First-principles data

We ran HSE06 hybrid DFT on SnCd2GeP4 (I-4, #82) (ε_biax = +2.4% in the (100) plane) and found that its computed electronic band gap is 1.20 eV.
We ran HSE06 hybrid DFT on C4H14N2O10Te2V2 (P2_1/c, #14) and found that its computed electronic band gap is 4.30 eV.
We ran HSE06 hybrid DFT on SnCuF5 (C2/c, #15) and found that its computed electronic band gap is 0.92 eV.
When C14H9IN4O2 (P2_1, #4) is calculated with r2SCAN+rVV10, the computed electronic band gap is 1.85 eV.
We ran SCAN on Sn2TiSSe5 (P3m1, #156) (in the HfSn2SSe5 lattice) and found that its computed electronic band gap is 0.51 eV.
Measurements on SnNaP (P63mc) find a band gap of 0.95 eV (powder, diffuse reflectance). When SnNaP (P6_3mc, #186) is calculated with r2SCAN+rVV10, the computed electronic band gap is 0.83 eV.
We ran HSE06 hybrid DFT on AgLaBaTe3 (P2_1/m, #11) and found that its computed electronic band gap is 1.35 eV.
When InCu3SrSe4 (Ama2, #40) (in the SrCu3InS4 lattice) is calculated with PBE0, the computed electronic band gap is 2.53 eV.
We ran r2SCAN meta-GGA on Dy2Mo3O10(SeO3)2·H2O (P21/m) (remark: 4f levels left out) and found that its computed electronic band gap is 1.63 eV.
We ran r2SCAN+rVV10 on AgLuCsTe3 (Cmcm, #63) and found that its computed electronic band gap is 0.00 eV.
We ran r2SCAN meta-GGA on Ca4ScV3O12 (Ia-3) and found that its computed electronic band gap is 0.00 eV.
We ran HSE06 hybrid DFT on ZnRb2F5 (P4/mmm, #123) and found that its computed electronic band gap is 1.68 eV.
When CuCs5Sb2 (R-3m, #166) is calculated with CAM-B3LYP, the computed electronic band gap is 3.82 eV.
We ran HSE06 hybrid DFT on BiCdAuPt3Th4 (Pm, #6) and found that its computed electronic band gap is 0.00 eV.
We ran HSE06 hybrid DFT on Bi2Ag3K2Rb (R-3m, #166) and found that its computed electronic band gap is 1.47 eV.
We ran r2SCAN meta-GGA on HfSc3C2S2 (P3m1, #156) and found that its computed electronic band gap is 0.00 eV.
When Ge2SSeTe2 (P3m1, #156) is calculated with HSE06 hybrid DFT, the computed electronic band gap is 0.00 eV.
When Mn2MgO8 (P-3m1, #164) is calculated with LAK, the computed electronic band gap is 1.86 eV.
We ran r2SCAN meta-GGA on Fe5Si2B (I4/mcm, #140) and found that its computed electronic band gap is 0.00 eV.
We ran QSGW with the vertex on Li2SO4·H2O (P2_1, #4) (structure from r2SCAN relaxation) and found that its computed electronic band gap is 10.94 eV.
Measurements on Sc2S3 (Fddd) find a band gap of 2.78 eV. When scandium sesquisulfide (C2/m, #12) is calculated with r2SCAN meta-GGA, the computed electronic band gap is 1.58 eV.
When Ga2CuPSe2 (I-4m2, #119) (in the CuIn2PSe2 lattice) is calculated with DFT-LDA, the computed electronic band gap is 0.00 eV.
We ran HSE06 hybrid DFT on Ga2TeS2 (I4_1md, #109) and found that its computed electronic band gap is 2.88 eV.
We ran HSE06 hybrid DFT on Ni3Tl2F8 (C2/m, #12) and found that its computed electronic band gap is 4.71 eV.
We ran r2SCAN+rVV10 on Ba3P (P6_3/mcm, #193) and found that its computed electronic band gap is 0.00 eV.
We ran HSE06 hybrid DFT on CuSe (Cmcm) and found that its computed electronic band gap is 0.00 eV.
We ran r2SCAN+rVV10 on antifluorite potassium polonide and found that its computed electronic band gap is 2.00 eV.
We ran HSE06 hybrid DFT on Ac2ZnCoO6 (R-3) and found that its computed electronic band gap is 2.00 eV.
We ran vdW-DF2 on Mo4VNb (P2_1/m, #11) (ε_biax = +2.4% in the (001) plane) and found that its computed electronic band gap is 0.00 eV.
We ran HSE06 hybrid DFT on Al2B3N5 (I-4m2, #119) (ε_biax = +2% in the (100) plane, all other strains zero) and found that its computed electronic band gap is 3.70 eV.
We ran an optimally tuned hybrid on Ho2Ba3P4S16 (Pbcn, #60) (structure from r2SCAN relaxation) (remark: 4f levels left out) and found that its computed electronic band gap is 4.25 eV.
When ZnSr2O3 (Pnma, #62) is calculated with r2SCAN50, the computed electronic band gap is 7.56 eV.